Formula	Symmetry	System	Method	Remark	Result	experiment
3R-AgInO₂	-	biaxial ε∥ = +0.5%, (0001) plane	PBEsol	-	a 3.291 Å; lattice parameter c 18.78 Å; volumetric mass density 7.204 g cm⁻³; mean NN distance 2.093 Å; minimum first-shell coordination distance d_min of In 2.178 Å; largest In–ligand distance in the first coordination shell 2.178 Å	unstrained AgInO2 (R-3m): a = 3.277, c = 18.878 Å (diffraction)
Hg₂MgSr	Fm3̄m, no. 225	-	r²SCAN	-	mean atomic volume 26.0 Å³/atom	-
F₂Fe₅O₆	C2, no. 5	-	r2SCAN+U	-	largest site-resolved magnetic moment 3.82 Bohr magnetons; saturation magnetic polarisation Js 0.31 T; E(lowest non-FM order) − E(FM) -224 meV per magnetic atom	-
RbNaMg2F6	Pmm2	-	r²SCAN	-	formation energy -3.50 eV per atom	-
antifluorite Ir₂P	-	-	PBE	-	average DOS within approximately ±0.2 eV of the Fermi level 0.305 states/eV per atom; mean carrier speed at the Fermi energy 9.763 10⁵ m/s	-
F₃RbTl₂	P4/mmm, no. 123	-	r²SCAN	-	magnetization M 0.00 Bohr magnetons per atom	-
Mn₂O₃	R3̄, no. 148	-	r2SCAN+U+rVV10	-	mean atomic volume 10.2 Å³/atom	Mn2O3 (Ia-3): volume 10.43 Å³/atom (diffraction)
cubic AuBiCa	-	temperature: 300, doping: 20	a constant relaxation time in r2SCAN with spin-orbit coupling	-	Seebeck coefficient at 300 K and an electron concentration of 10²⁰ cm⁻³ in the constant relaxation time approximation -30 μV/K; constant-relaxation-time thermoelectric power for 10²⁰ holes/cm³ at 300 K -37 μV/K	-
CsKTl2Cl4	I4/mmm	-	r²SCAN	-	formation energy -1.67 eV per atom	-
BrPV	P6₃mc, no. 186	ultrathin sheet, 1-layer	PBE+D3(BJ)	-	energy of cleavage 0.68 J/m^2	-
Au₂GaInS₄	P2/m, no. 10	-	r²SCAN	-	calculated band gap 1.10 eV	-
Cr₃O₁₀V₂	C2/m, no. 12	-	r2SCAN+U	-	volumetric mass density 4.77 g cm⁻³; DOS at the Fermi level 0.082 per eV per atom	-
Na2ZnSn	P1	-	r²SCAN	-	volumetric mass density 3.55 g cm⁻³; E_hull (compound itself excluded from the hull) 127 meV atom⁻¹; atomisation energy per atom 1.83 eV per atom; DOS at the Fermi level 0.20 per eV per atom	-
L12 Ir₃Ta	Pm3̄m, no. 221	-	PBEsol	-	a 3.885 Å; volumetric mass density 21.45 g cm⁻³; mean NN distance 2.747 Å	a = 3.886 Å (diffraction), density 20.6 g/cm³ (approximate)
F₆K₂Ti	P3̄m1, no. 164	-	r2SCAN+U	-	calculated band gap 5.57 eV	-
rhombohedral IKO₃	-	-	r²SCAN	-	formation energy -0.99 eV per atom	IKO3 (P1): formation enthalpy -126.1 kcal/mol, or -1.094 eV/atom
zinc-blende SiGe	F-43m	+1% biaxial strain in the (001) plane	GFN1-xTB (tight binding)	doubtful: the gap is so narrow that the bands may be inverted	electron effective mass 0.32 m_0	-
Th₂CH₃	P3̄m1, no. 164	-	r²SCAN	-	magnetization M 0.00 Bohr magnetons per atom	-
Li₂O	Fm3̄m, no. 225	+2.25% shear deformation between [001] and [110]	PBE	-	min. optical phonon freq. at Γ (imag. as negative) 412.9 1/cm	-
CsIr₂P₂	I4/mmm, no. 139	-	PBEsol	-	square-wire resistivity ρ (w = 8 nm, T = 300 K) 36.4 μΩ·cm	-
MoO₉W₂	Cmmm, no. 65	-0.75% uniaxial deformation along [010]	PBEsol	-	energy difference ΔE with respect to the unstrained lattice 1.048 meV atom⁻¹; uniaxial stress (tension positive) -2.670 GPa	-
BiHgO2I	C2/c	-	DD-r2SCANH with spin-orbit coupling	-	energy by which the lowest direct gap exceeds the band gap with the DD-r2SCANH functional 0.07 eV	-
As₂BaTl₄	Cmmm, no. 65	-	r2SCAN+rVV10	-	magnetization M 0.00 Bohr magnetons per atom	-
Ge₄Si₃Ta	P4̄3m, no. 215	-	PBE	-	Voigt-Reuss-Hill Poisson ratio ν_VRH 0.338; longitudinal sound velocity vl (polycrystalline) 4.605 km/s; polycrystalline shear wave velocity 2.278 km/s; θD from elastic constants 266.2 K	-
AgLiScSi₂	I4̄m2, no. 119	-	r²SCAN	-	volumetric mass density 4.36 g cm⁻³; E_hull (compound itself excluded from the hull) 43 meV atom⁻¹; atomisation energy per atom 3.97 eV per atom; DOS at the Fermi level 0.24 per eV per atom	-
Mn4Se3S	P-6m2	-	r2SCAN+rVV10	-	mean atomic volume 18.8 Å³/atom	-
MoPtS₄	P3̄m1, no. 164	-2% uniaxial deformation along [0001]	PBE+D3(BJ)	-	a 3.245 Å; lattice parameter c 22.67 Å; volumetric mass density 6.736 g cm⁻³; mean NN distance 2.419 Å; minimum first-shell coordination distance d_min of Pt 2.407 Å; largest Pt–ligand distance in the first coordination shell 2.442 Å	-
B₃P₂Sb	I4̄m2, no. 119	-	PBE	doubtful	electron effective mass 0.34 m_0	-
ClF₂Si	P1̄, no. 2	-	r2SCAN+rVV10 with independent particles and HSE06's gap, where absorption reaches 1 per μm	by direct transitions alone, 0.02 eV above the indirect gap	optical absorption edge taken at α = 1 μm⁻¹ 2.91 eV	-
Br₂CaH₂Sr	P4mm, no. 99	-	r²SCAN	-	formation energy -1.55 eV per atom	-
hexagonal Laves phase Os₂Y	-	-	r²SCAN	-	volumetric mass density 14.54 g cm⁻³; E_hull (compound itself excluded from the hull) -212 meV atom⁻¹; atomisation energy per atom 7.12 eV per atom; DOS at the Fermi level 1.00 per eV per atom	-
NaBaCuO3	Cmcm	-	HSE06	-	calculated minimum direct energy gap 1.76 eV	-